Q: What does PET-MAD, harmonic (on a structure that the potential relaxed and DFT didn't) give for BaCu2S2 in I4/mmm (element: Cu)?
A: The minimum optical mode frequency at Γ from a machine-learning force field (MLFF, imaginary modes negative) is 76 cm-1, the ML-potential frequency of the top Gamma-point phonon excluding the LO shift is 296 cm-1, the lowest phonon frequency at cell-doubling wavevectors from a machine-learning potential (negative if imaginary) is 53 cm-1, the most negative phonon frequency (MLIP, 0 if no imaginary modes) is 0 cm-1, the highest phonon wavenumber calculated with a machine-learning force field is 296 cm-1 and the average vibrational frequency calculated with a machine-learned force field is 143 cm-1.

Q: What does an independent-particle absorption spectrum (r2SCAN, shifted to HSE06's gap) give for tetragonal KICl4 in P4/mcc?
A: The ε_∞ (IPA) is 3.83, the Abbe number V_d is 10.9, the difference in optical absorption threshold between polarizations is 0.99 eV and the computed blueshift of the optical absorption onset from the electronic band gap is 0.75 eV.

Q: What does r2SCAN give for hexagonal InMg2 in P-62m?
A: The signed spin polarisation of the current (majority +, minority −) is 0.0 %.

Task: estimate the PBEsol result for zinc-blende ZnSe (+2% uniaxial strain along [001]).
Answer: hole eff. mass (directional harmonic avg.) 0.213 m_e, energy difference ΔE with respect to the unstrained lattice 1.330 meV atom⁻¹ and uniaxial stress (tension positive) 1.025 GPa
Experimentally, unstrained ZnSe (zincblende, F-43m) has a hole mass of 0.6 m_e.

Q: What does r2SCAN give for rhombohedral Cu5Sc3Y2Ge5 in R3m (no spin)?
A: The ρ_calc is 6.29 g/cc, the crystal binding energy relative to isolated atoms is 4.64 eV per atom and the DOS at the Fermi level is 0.125 per eV per atom.

Q: What does the RPA on formation and cohesion (on PBEsol's orbitals) give for cubic Pt7Li in Fm-3m?
A: The formation energy in the random phase approximation is -0.24 eV per atom.

Task: estimate the Boltzmann equation in PET-OMAD, on a structure that the potential relaxed and DFT didn't result for arsenopyrite-type RuSbTe in P21/c (temperature: 300).
Answer: MLIP-BTE ⟨κ_lat⟩ at 300 K 15.62 W/mK, κ_L along the highest-κ_L direction (BTE, MLIP, 300 K) 16.63 W/mK, lattice contribution to the thermal conductivity at 300 K, minimized over direction (Boltzmann equation, ML interatomic potential) 14.93 W/mK, max/min LTC anisotropy at 300 K (MLIP-BTE) 1.11, κ_L,avg (300 K, isotopically pure, BTE, MLIP) 16.33 W/mK and average phonon broadening relative to mode frequency at 300 K from the BTE with a machine-learning force field 0.3 %

Q: What does r2SCAN+SOC give for rhombohedral NbHfC in R3m (remark: doubtful: it includes the strain energy of another functional's geometry)?
A: The heat of formation is -0.65 eV per atom.

Q: What does PBE+D3(BJ) give for hexagonal ordered Ge0.5Si0.5C in P-6m2 (-3% uniaxial strain along [1-100], other dimensions held)?
A: The mean nearest-neighbor separation is 1.791 Å, the shortest Ge–neighbor distance in the first coordination shell is 1.792 Å and the distance from germanium to the furthest atom in its first coordination sphere is 1.801 Å.

Task: estimate the PBEsol+DMFT on the frontier bands at 600 K, paramagnetic result for Ni(OH)3·H2O in Pc (kelvin: 600).
Answer: paramagnetic gap from DMFT on the frontier bands 1.8 eV, persistent local magnetic moment along one axis in the paramagnetic state (frontier-band DMFT) 1 μ_B and instantaneous local moment √⟨m_z²⟩ from DMFT for the frontier bands 1.01 μ_B

Q: What does r2SCAN give for Cu5Hg2Ga5Cl24 in P2 (no spin)?
A: The volume per atom is 26.0 Å3/atom.

Task: estimate the PBE result for wurtzite AgI (at 4 GPa).
Answer: volume per atom 32.4 Å3/atom
Measurements on AgI (P63mc) at ambient pressure find a volume of 34.03 Å³/atom (diffraction).

Task: estimate the PBE result for rock-salt LuSe in Fm-3m.
Answer: ρ_calc 9.41 g/cc, decomposition energy (negative if stable) -14 meV atom⁻¹, crystal binding energy relative to isolated atoms 4.92 eV per atom and DOS at the Fermi level 0.50 per eV per atom

Task: estimate the PBE result for orthorhombic AuKS in Cmcm.
Answer: volume per atom 29.8 Å3/atom
Experimentally, it has a volume of 26.89 Å³/atom (diffraction).

Task: estimate the r2SCAN result for orthorhombic NaVO4H2 in Pbcn.
Answer: ρ_calc 2.57 g/cc, decomposition energy (negative if stable) 64 meV atom⁻¹ and crystal binding energy relative to isolated atoms 4.61 eV per atom

Task: estimate the PBEsol result for wurtzite BP (+1.6% biaxial strain in the (11-20) plane).
Answer: conduction-band effective mass 0.35 m_e
As measured, unstrained BP (zincblende, F-43m) has an electron mass of 0.67 m_e (300 K).

Q: What does r2SCAN+rVV10 give for hexagonal ordered KW1.5Mo1.5Te3 in P-6?
A: The ρ_calc is 7.54 g/cc, the decomposition energy (negative if stable) is -2 meV atom⁻¹ and the crystal binding energy relative to isolated atoms is 4.77 eV per atom.

Task: estimate the HSE06 result for Al2PSb in P3m1 (-4.5% biaxial strain in the (0001) plane, other dimensions held).
Answer: computed direct band gap 1.087 eV

Task: estimate the PBEsol result for ScAuGe in P63mc (-0.5% biaxial strain in the (0001) plane) (remark: doubtful).
Answer: average DOS within approximately ±0.2 eV of the Fermi level 0.182 states/eV per atom

Task: estimate the r2SCAN+rVV10 result for monoclinic AgTlRb2Br6 in P21/c.
Answer: volume per atom 32.2 Å3/atom

Q: What does HSE06 give for trigonal Be2PoTe in P3m1?
A: The computed minimum direct energy gap is 2.77 eV.

Q: What does r2SCAN+rVV10 give for PbMnTeO6 in P312?
A: The computed minimum direct energy gap is 1.87 eV.

Q: What does HSE06 give for HfMoO4(TeO3) in P3?
A: The computed E_g is 5.35 eV.

Task: estimate the r2SCAN result for tetragonal GaZnMg in P4/nmm.
Answer: ρ_calc 4.99 g/cc, decomposition energy (negative if stable) 26 meV atom⁻¹, crystal binding energy relative to isolated atoms 2.14 eV per atom and DOS at the Fermi level 0.22 per eV per atom